Calculated properties

r2SCAN + SOC gives V12MnGe3 (Pmmm) a magnetic anisotropy constant of 0.0002 MJ/m³ and a spin magnetisation of 0.06 T.
OFR2 gives Sc3Pt2Au (P4/mmm) a density of states within about 0.2 eV of the Fermi level of 0.589 states/eV per atom.
r2SCAN meta-GGA predicts that PdPtAuB (R3m) has a permittivity at 633 nm (ε1) of -4.1 and a permittivity at 633 nm (ε2) of 19.
r2SCAN meta-GGA predicts that LaB2O4Br (P-1) has a formation energy of -2.88 eV per atom.
r2SCAN meta-GGA predicts that Li2NpF8 (I4/mmm) has a hole mass (in the ab plane) of 9.4 m_e.
r2SCAN meta-GGA predicts that Bi₁₀O₁₂(SeO₄)₃ (C2) has an energy above hull of 0.0 meV/atom, a cohesive energy of 3.84 eV/atom, a density of 7.86 g/cm³ and a formation energy with spin-orbit coupling of -1.053 eV/atom.
HISS gives ordered ZnGa₀.₅Al₀.₅ (C2/m) (P = 4 GPa) a density of states within about 0.2 eV of the Fermi level of 0.252 states/eV per atom and a mean Fermi velocity of 15.73 10⁵ m/s.
r2SCAN meta-GGA predicts that ordered NaTa₀.₂₅Nb₀.₇₅N₂ (P4̄) (remark: doubtful) has a hole mass (harmonic mean over directions) of 1.550 m_e.
r2SCAN meta-GGA gives MnCr₂Se₄ (P1̄) (under biaxial strain of -2% in the (001) plane) (remark: doubtful) a volume of 19.8 Å³ per atom.
HSE06 hybrid DFT predicts that Ag on Sn's site in Ag2BeSnS4 (I-4) has a transition level above valence band (+1/0) of 0.19 eV, a transition level below conduction band (+1/0) of 1.88 eV, a transition level above valence band (0/-1) of 0.63 eV, a transition level below conduction band (0/-1) of 1.45 eV, a transition level above valence band (-1/-2) of 1.23 eV and a transition level below conduction band (-1/-2) of 0.84 eV.
r2SCAN meta-GGA predicts that V5Cr4Ir (P4/mmm) (remark: metallic, and in good metals electrons carry most of the heat) has a bulk over shear modulus of 1.97, a longitudinal sound speed of 5.45 km/s, a transverse sound speed of 3.00 km/s, a mean sound speed of 3.35 km/s, a Debye temperature of 426 K and a minimum lattice thermal conductivity of 1.2 W/(m K).
r2SCAN with HSE06 band edges gives an As-on-P substitution (As_P) in RuSi₄P₄ (P1) (1a site, fractional coordinates 0.34, 0.23, 0.76, growth limit where the defect forms most readily) a formation energy with Fermi level at valence band top (charge 0) of 0.10 eV and a formation energy with Fermi level at valence band top (charge -2) of 5.25 eV.
r2SCAN meta-GGA predicts that SrFeHf2N4 (Cmcm) has a nearest neighbours (Fe–N) of 1.91 Å, a nearest neighbours (Hf–N) of 2.11 Å and a nearest neighbours (Sr–N) of 2.56 Å.
r2SCAN meta-GGA gives LaSc₂Fe (P4/mmm) an electrons per atom (filled shells, La 5d) of 2.6, a band centre from the Fermi level (filled shells, La 5d) of -0.99 eV, an electrons per atom (filled shells, La 4f) of 0.1, a band centre from the Fermi level (filled shells, La 4f) of -0.58 eV, an electrons per atom (filled shells, Sc 3d) of 1.8 and a band centre from the Fermi level (filled shells, Sc 3d) of -1.20 eV.
MACE-MPA-0 (machine-learned potential) gives LiNi₂Au₉ (P3̄m1) a lowest optical phonon at the zone centre (negative if imaginary) of 35.36 cm⁻¹.
r2SCAN+rVV10 shifted to the HSE06 gap gives K2CeI4Cl2 (C2/m) a refractive index at 589 nm (nearly perpendicular to the bc plane) of 2.03, a refractive index at 589 nm (at 9° from c) of 2.47 and a refractive index at 589 nm (along b) of 2.50.
GGA-PBEsol predicts that BaSrO4 (Cmmm) (-1% biaxial strain in the (100) plane) (remark: doubtful: two programs disagree under PBEsol) has a static dielectric constant of 21.8.
r2SCAN+rVV10 gives Rb₃Al₂P₃ (P2₁/m) a volume of 26.9 Å³ per atom.
r2SCAN+rVV10 with HSE06 band edges predicts that Tm on Mo's site in MoSeS (P-3m1) (remark: further charges may be stable; 4f levels left out) has a transition level above valence band (0/-1) of 0.27 eV and a transition level below conduction band (0/-1) of 1.02 eV.
HSE06 hybrid DFT predicts that Y₅Lu₃Sb₈ (R3̄m) has a calculated band gap of 0.00 eV.
HSE06 hybrid DFT gives CSe2 (P42/mnm) (started as P41212) a calculated band gap of 2.60 eV.
r2SCAN+rVV10 predicts that CsK₂OCl (P4/mmm) has an energy above hull of 90 meV/atom, a cohesive energy of 2.93 eV/atom and a density of 2.90 g/cm³.
r2SCAN with HSE06 band edges predicts that the Be self-interstitial (Beᵢ) in wurtzite BeTe has a zero phonon line (electron capture at charge +2) of 1.69 eV, a relaxation energy (electron capture at charge +2) of 0.80 eV, an emission peak if radiative (electron capture at charge +2) of 0.90 eV and an emission width at 300 K (electron capture at charge +2) of 0.48 eV.
PET-MAD-S 1.6 (machine-learned potential) predicts that 4H-Ge (under biaxial strain of +2.4% in the (112̄0) plane) (remark: without LO-TO splitting) has a highest zone-center phonon frequency of 277 cm⁻¹. When unstrained Ge (Fd-3m) is measured, the highest zone-centre phonon is 301 cm⁻¹ (Raman spectroscopy).